DFT results

Q: What does DFT-r2SCAN give for Mg5Ag (P6322)?
A: The ρ is 3.07 g/cm3, the energy relative to competing phases is 44 meV per atom, the cohesive energy per atom is 1.95 eV/atom and the N(EF) is 0.28 per eV per atom.

Q: What does PET-OMat-S (machine-learned potential) give for alpha-AlH3 (+0.75% (0001) biaxial strain)?
A: The cell volume per atom is 8.8 Å³ per atom.
Experimentally, unstrained AlH3 (Pnnm) has a volume of 9.52 Å³/atom (293 K, diffraction).

Task: estimate the DFT-HSE06 result for Pb2ZrTiO6 (P4mm).
Answer: computed band gap 3.46 eV

Q: What does DFT-PBEsol give for AlBN2 (R3m) (+3% biaxial strain in the (0001) plane)?
A: The cell volume per atom is 8.6 Å³ per atom.